Calculated properties

rhombohedral Ge$_3$Bi$_2$Te$_6$ in R3m, No. 160, +1.5% uniaxial strain along [11-20], other dimensions held by HSE06 => calculated band gap 0.0 eV [lab value: unstrained Ge3Bi2Te6 (R-3m): band gap = 0.24 eV (0 K, intrinsic conductivity against temperature)]